Simulation summary

Formula, Symmetry, System, Theory, Remark, Top optical phonon [cm-1], measured
In₂Ga₂S₃Se, R3m, +1% (0001) biaxial strain, r²SCAN+D3(BJ), without LO-TO splitting, 319, -
Al3P2Sb, P-4m2, -, HSE06, without LO-TO splitting, 451, -
TiCoAl, P-62m, -, PBEsol, without LO-TO splitting, 389, -
Sr2Ge, Fm-3m, -, r²SCAN, without LO-TO splitting, 124, -
CsTmZnSe3, Cmcm, -, r²SCAN+rVV10, without LO-TO splitting, 238, -
Sn4Si3C, P3m1, +1.5% biaxial strain in the (0001) plane, r²SCAN, without LO-TO splitting, 537, -
AcZn₂VN₄, I-42m, +1% strain applied along the [001] axis, r²SCAN, without LO-TO splitting, 791, -
rock-salt PbTe, Fm-3m, -, B3LYP, "negative for an imaginary frequency, so the structure is unstable in this method; without LO-TO splitting", -47, "highest zone-centre phonon = 25.81 cm⁻¹ (rocksalt, single crystal, 100 K, inelastic neutron scattering)"
ZrGe₃, Cmcm, -, PBEsol, without LO-TO splitting, 266, -
potassium octafluororhenate(VI), Pnma, -, r²SCAN, without LO-TO splitting, 649, -
CrCoNi₂, P4/mmm, lattice fixed to that of CrCoPt₂, HISS, doubtful: it relaxed to a cell whose proportions differ from the given one's by over 8%; without LO-TO splitting, 232, -
niobium arsenide, I4₁md, -1% (110) biaxial strain, r²SCAN, without LO-TO splitting, 274, "unstrained NbAs (body-centred tetragonal, non-centrosymmetric (C4v), I41md): highest zone-centre phonon = 275 cm⁻¹ (single crystal, 300 K, Raman spectroscopy)"
Sr₂LaRuO₆, P2₁/c, -, r²SCAN, without LO-TO splitting, 714, -
Al₁₀Ge₂O₁₉, Cmc2₁, -, r²SCAN, without LO-TO splitting, 1027, -
ZrTa₂Mo, P4/mmm, -, HSE06, without LO-TO splitting, 214, -
calcium zirconate, R-3c, -, rigid-ion Morse (force field), without LO-TO splitting, 928, -